DFT results

## tetragonal AgAlSe₂ in P4₂/m
PET-MAD-S 1.6 (machine-learned potential) results
atomic volume: 30 Å^3/atom
experiment: AgAlSe2 (I-42d): volume 23.83 Å³/atom (diffraction)

## trigonal PbSe₃TeZn₃ in P3m1
BEEF-vdW results
atomic volume: 29 Å^3/atom

## monoclinic Cl₃La₃O₇Si₂ in P2₁
r²SCAN results
atomic volume: 16 Å^3/atom
experiment: volume 16.28 Å³/atom (293 K, diffraction)

## tetragonal Cu₃Hg₅ in P4/mmm
MACE-MPA-0 (machine-learned potential) results
atomic volume: 19 Å^3/atom